Computed values

Q: What does vdW-DF2 give for LaAl3 [Pm-3m, no. 221]?
A: The formation enthalpy is -0.33 eV atom⁻¹.
When LaAl3 (P63/mmc) is measured, the formation enthalpy is -176 kJ/mol (powder, direct calorimetry).

Q: What does PET-OMat-S (machine-learned potential) give for Ta10Nb3 [P-1, no. 2]?
A: The volume is 18.3 Å³ per atom.

Task: estimate the HSE06+SOC result for hole carriers in Cs2AgTaS4 [Fddd, no. 70].
Answer: Seebeck coefficient at 600 K and a carrier concentration of 1e+18 cm⁻³ 748 μV/K, Seebeck coefficient at 600 K and a carrier concentration of 1e+19 cm⁻³ 550 μV/K, Seebeck coefficient at 600 K and a carrier concentration of 1e+20 cm⁻³ 352 μV/K and Seebeck coefficient at 600 K and a carrier concentration of 1e+21 cm⁻³ 158 μV/K

Task: estimate the r2SCAN+SOC result for Mn2TaTe6 [C2/m, no. 12].
Answer: mL(Mn) with the spin axis along [−0.93 0 1] 0.054 μB, mL(Ta) with the spin axis along [−0.93 0 1] -0.032 μB, Mn orbital moment for magnetization along the b axis 0.052 μB and Ta orbital moment for magnetization along the b axis -0.042 μB

Task: estimate the DFT-HSE06 result for Be3(AsO4)2 [C2/c].
Answer: calculated bandgap energy 6.43 eV

Q: What does DFT-r2SCAN give for Nb5Mo4Cr [P4/mmm, no. 123]?
A: The Nb-4d N(EF) per eV per Nb atom is 0.46, the Mo-4d N(EF) per eV per Mo atom is 0.61 and the Cr-3d N(EF) per eV per Cr atom is 1.09.

Q: What does DFT (LDA) give for LiCu2VSe3S [Cm, no. 8]?
A: The arithmetic mean of the Voigt and Reuss shear moduli is 11.90 GPa, the modulus of elasticity (Hill average) is 31.40 GPa, the largest normal-mode wavenumber at the simulation cell's Brillouin-zone center is 469.7 cm^-1, the enthalpy of mixing ΔH_mix from the P-42m end members LiCu2VSe4 and LiCu2VS4 is -2.818 meV atom⁻¹, the Hill-averaged Poisson ratio is 0.320 and the longitudinal acoustic velocity (polycrystalline average) is 3.173 km/s.

Task: estimate the RPA, on RPBE's structures result for the (110) surface of Rh2ZnGe [Fm-3m] (sites: 1).
Answer: adsorption energy of OH in the random phase approximation 0.07 eV

Q: What does DFT-r2SCAN give for AgCu2SiS4 [I-42m, no. 121]?
A: The formation enthalpy is -0.50 eV atom⁻¹.

Q: What does DFT-r2SCAN give for NbRh2 [Fd-3m, no. 227]?
A: The theoretical density is 10.71 g/cc, the mean NN distance is 2.685 Å, the cell length a is 7.182 Å and the average nearest-neighbor distance at the 6-coordinate Rh site is 2.539 Å.

Q: What does PET-MAD-S 1.6 (machine-learned potential) give for CdZn3S4 [Amm2, no. 38] (-1.6% biaxial strain in the (001) plane)?
A: The volume is 20.7 Å³ per atom.

Task: estimate the optB88-vdW result for TaAs [P-62m, no. 189].
Answer: min. optical phonon freq. at Γ (imag. as negative) 30.52 cm^-1